DFT results

According to HISS, Sr2Pd3CuBi4 (space group P-4m2) (-1.6% uniaxial strain along [100]) has a volume per atom of 25.1 A^3/atom.
At the r2SCAN meta-GGA level, intermetallic MnRhPdGa (space group P2_1/m) shows a volume per atom of 14.1 A^3/atom.
At the SevenNet-l3i5 (machine-learned potential) level, Ni5Cu (space group P-6m2) shows a volume per atom of 10.9 A^3/atom.
According to r2SCAN meta-GGA, Ca5Al2Si2N8 (space group Pbcn) has a volume per atom of 12.9 A^3/atom.
According to r2SCAN+D3(BJ)-ATM, intermetallic VAgGa2 (space group P4/mmm) has a volume per atom of 14.9 A^3/atom.
According to MACE-MPA-0 (machine-learned potential), LaGaSeS (space group Pm) has a volume per atom of 24.2 A^3/atom.
According to r2SCAN meta-GGA, the magnesium vanadium aluminum carbide MgV4AlC2 (space group P-6m2) has a volume per atom of 12.5 A^3/atom.
At the vdW-DF-cx level, Sn4SbTe7 (space group P-3m1) shows a volume per atom of 31.3 A^3/atom.
According to r2SCAN meta-GGA, TbTmO2(OH)2 (space group Pm) has a volume per atom of 10.8 A^3/atom.
According to DFT (PBEsol), intermetallic PdRhIn2 (space group Fm-3m) has a volume per atom of 16.7 A^3/atom.
According to EAM (force field), intermetallic Pd3Pt5Ag (space group Imm2) has a volume per atom of 14.9 A^3/atom.
At the PET-MAD-S 1.6 (machine-learned potential) level, Ca2MgZnGa4Al2 (space group C222) shows a volume per atom of 20.0 A^3/atom.
According to r2SCAN meta-GGA, HfTaNbWC4 (space group Cm) has a volume per atom of 11.2 A^3/atom.
At the r2SCAN+U level, the chromium vanadium oxide CrV3O8 (space group C2) shows a volume per atom of 10.1 A^3/atom.
According to r2SCAN meta-GGA, TiCrNiAl (space group F-43m) has a volume per atom of 14.0 A^3/atom.
According to GFN1-xTB (tight binding), 3R-NbS2 (remark: doubtful: it relaxed to a cell whose proportions differ from the given one's by over 8%) has a volume per atom of 15.9 A^3/atom.
At the rev-vdW-DF2 level, intermetallic Au2CuSn (space group Fm-3m) shows a volume per atom of 18.4 A^3/atom.
According to DFT (PBEsol), In4GeS3 (space group I4/mmm) (+2% strain applied along the [100] axis) has a volume per atom of 21.9 A^3/atom.
According to rVV10, C2H8ClNOGe (space group P-1) (pressurized to 1.5 GPa) has a volume per atom of 9.7 A^3/atom.
At the r2SCAN+D3(BJ) level, SbCl5 (space group P6_3/mmc) (pressurized to 1 GPa) shows a volume per atom of 28.6 A^3/atom. In the lab, SbCl5 (P63/mmc) at ambient pressure shows a volume of 31.50 Å³/atom (diffraction).
At the r2SCAN meta-GGA level, the uranium bismuth telluride UBiTe (space group P4/nmm) (ε_biax = +2% in the (001) plane) shows a volume per atom of 32.1 A^3/atom.
At the r2SCAN meta-GGA level, intermetallic LaRhAl2 (space group Cmcm) shows a volume per atom of 20.7 A^3/atom.
At the rev-vdW-DF2 level, TiMo3Se6Te2 (space group Imm2) (pressurized to 4 GPa) shows a volume per atom of 20.4 A^3/atom.
According to r2SCAN+rVV10, C17H12N2 (space group P-1) has a volume per atom of 9.8 A^3/atom.
According to r2SCAN+U, Lu2MoO6 (space group P321) has a volume per atom of 12.8 A^3/atom.
At the r2SCAN+U level, Fe4OF6 (space group P-1) shows a volume per atom of 11.5 A^3/atom.
According to PET-OMat-S (machine-learned potential), PbMgZn2Se2Te2 (space group Cm) has a volume per atom of 28.1 A^3/atom.
At the r2SCAN meta-GGA level, the lanthanum bismuth oxide La3BiO7 (space group Cmcm) shows a volume per atom of 16.0 A^3/atom.
At the r2SCAN+rVV10 level, the rubidium copper tantalum telluride Rb2CuTaTe4 (space group Fddd) shows a volume per atom of 36.2 A^3/atom.
At the r2SCAN-L level, the copper germanide Cu5Ge (space group R32) shows a volume per atom of 12.4 A^3/atom.
At the r2SCAN+rVV10 level, C22H30O6S2 (space group P-1) shows a volume per atom of 8.7 A^3/atom.
According to r2SCAN meta-GGA, Sc2Mo2C3 (space group P-1) has a volume per atom of 13.0 A^3/atom.